{"formula": "YbCo2 (Fd-3m, Z = 8, diffraction)", "source": "measured", "volume of the unit cell [Å³]": 360.9}
{"formula": "KBrF4 (I4/mcm, Z = 4, diffraction)", "source": "measured", "volume of the unit cell [Å³]": 422.6}
{"formula": "FeO (rock-salt, Fm-3m, Z = 4, X-ray powder diffraction)", "source": "measured", "volume of the unit cell [Å³]": 79.9}
{"formula": "PtPb4 (P4/nbm, 10 atoms per cell, powder X-ray diffraction)", "source": "measured", "volume of the unit cell [Å³]": 265.7}
{"formula": "TbB2 (hexagonal, P6/mmm, Z = 1)", "source": "measured", "volume of the unit cell [Å³]": 35.96}
{"formula": "Sr3P2O8 (R-3m, hexagonal axes, 39 atoms per cell, diffraction)", "source": "measured", "volume of the unit cell [Å³]": 494.7}
{"formula": "Er5Ga3 (P63/mcm, Z = 2, diffraction)", "source": "measured", "volume of the unit cell [Å³]": 399.3}
{"formula": "Ti2N (rutile, P42/mnm, Z = 2)", "source": "measured", "volume of the unit cell [Å³]": 74.2}